Simulation summary

Crystal; Space group; System; Theory; Result; measured
PtPdHf; I4mm, No. 107; -; r2SCAN meta-GGA; "real permittivity ε′ at 633 nm 4.1; imaginary part of the dielectric constant at a wavelength of 633 nm 10"; -
Ga₂SeS₂; I4₁md, No. 109; absolute temperature 300 K; r²SCAN+rVV10; "ω at 50% κph accumulation (100 nm grains) 50 cm⁻¹; ω at 90% κph accumulation (100 nm grains) 192 cm⁻¹"; -
NpNF; Pmmn, No. 59; -; r2SCAN meta-GGA; "Np–N nearest-neighbor distance 2.24 Å; Np–F nearest-neighbor distance 2.49 Å"; -
ZrCoNi4; F-43m; at 2.5 GPa; DFT (PBEsol); mean atomic volume 12.0 Å3/atom; -
interface of Cd₀.₅Mg₀.₅Se₀.₅Te₀.₅ with Mg₀.₅Cd₀.₅Te, pseudomorphic on Cd₀.₅Mg₀.₅Se₀.₅Te₀.₅(001); -; -; HSE06 + SOC; "conduction band lineup (Mg0.5Cd0.5Te measured from Cd0.5Mg0.5Se0.5Te0.5) 0.443 eV; valence band lineup (Cd0.5Mg0.5Se0.5Te0.5 measured from Mg0.5Cd0.5Te) -0.391 eV; calculated band gap Eg of Cd₀.₅Mg₀.₅Se₀.₅Te₀.₅ 2.01 eV; calculated band gap Eg of Mg0.5Cd0.5Te 2.06 eV"; -
ZnHfO3; R-3c; -; r2SCAN meta-GGA; bulk modulus B0 204 GPa; -
PtFeMn₆; P4/mmm, No. 123; -; r2SCAN meta-GGA; "average Bader charge of Mn 0.32 e; average Bader charge of Fe -0.32 e; average Bader charge of Pt -1.60 e"; -
alpha-VSr₂O₄; I4/mmm, No. 139; (001) in-plane biaxial strain of +3%; r²SCAN+rVV10; magnetization M 0.14 Bohr magnetons per atom; -
LaSb3O9; Cmcm; -; r2SCAN meta-GGA; "rms vibrational amplitude of La in the a direction at 298 K 0.108 Å; √⟨u_b²⟩ of La at 298 K 0.073 Å; u_rms of La along c at 298 K 0.063 Å; rms vibrational amplitude of Sb in the a direction at 298 K 0.056 Å; √⟨u_b²⟩ of Sb at 298 K 0.054 Å; u_rms of Sb along c at 298 K 0.055 Å"; -
LiCa4Ag3; Pmm2; -; r2SCAN meta-GGA; "real permittivity ε′ at 633 nm -11; imaginary part of the dielectric constant at a wavelength of 633 nm 5.9"; -
Cs₃GeSe₃; C2/c, No. 15; -; r²SCAN+rVV10; mean atomic volume 36.8 Å3/atom; volume 37.58 Å³/atom (293 K, diffraction)
AlAgTeSe; Cc, No. 9; n-type conduction; HSE06 + SOC; "(S²σ/τ)_max at room temperature 1.6 ×10¹⁰ W/(m K² s); (S²σ/τ)_max at T = 600 K 4.3 ×10¹⁰ W/(m K² s); (S²σ/τ)_max at T = 900 K 7.6 ×10¹⁰ W/(m K² s)"; -
Hg₃MgS₄; P4̄3m, No. 215; substitutional Li on the Mg site; HSE06 hybrid DFT; "ε(+/-) − Ev 0.52 eV; Ec − ε(+/-) 0.85 eV"; -
In6WO12; R-3; -; r2SCAN meta-GGA; "u_rms of In along c at 298 K 0.069 Å; √⟨u_⊥c²⟩ of In at 298 K 0.073 Å; u_rms of W along c at 298 K 0.058 Å; √⟨u_⊥c²⟩ of W at 298 K 0.059 Å; u_rms of O along c at 298 K 0.078 Å; √⟨u_⊥c²⟩ of O at 298 K 0.086 Å"; -
BaAgZnGa2; I-4m2; -; r2SCAN meta-GGA; "bare intraband plasma frequency ħω_p 4.79 eV; lowest of the three principal unscreened plasma energies 4.51 eV; lowest-energy plasmon 11.18 eV; plasmonic FOM (−Re ε/Im ε) at 633 nm 0.16; absorptance averaged over the solar spectrum in the opaque limit 38 %; visible transmittance T_vis at a film thickness of 10 nm 25 %"; -
film of HfMo₂ (110) on NaO (101̄0); -; -; r²SCAN+rVV10; "closest atomic contact across the interface 2.00 Å; interface dipole 1.58 eV"; -